First-principles data

## NaCl-type potassium iodide
PBE results
longitudinal sound velocity: 2.47 km/s
speed of sound (shear): 1.38 km/s
Debye temperature θD: 124 K
measured: longitudinal speed of sound 2.62 km/s (at 298 K), transverse speed of sound 1.382 km/s (rock salt, single crystal, 295 K, Hill average of single-crystal constants, ultrasonic pulse), Debye temperature 132 K (rocksalt, calorimetric, low-temperature limit)

## hawleyite (cadmium sulfide)
MS2 results
longitudinal sound velocity: 4.18 km/s
speed of sound (shear): 1.89 km/s
Debye temperature θD: 213 K
measured: CdS (P63mc): Debye temperature 219 K; CdS (hexagonal, point group 6mm, P63mc): longitudinal speed of sound 4500 m/s (single crystal, extensional mode); CdS (wurtzite, P63mc): transverse speed of sound 1.84 km/s

## tetragonal calcium tungstate
vdW-DF2 results
longitudinal sound velocity: 4.66 km/s
speed of sound (shear): 2.52 km/s
Debye temperature θD: 346 K
measured: longitudinal speed of sound 4.553 km/s (tetragonal, 295 K, Hill average of single-crystal elastic constants), transverse speed of sound 2.472 km/s (tetragonal, 293 K, Hill average of single-crystal elastic constants), Debye temperature 349.5 K (tetragonal, 293 K, from elastic constants, Hill average of single-crystal elastic constants)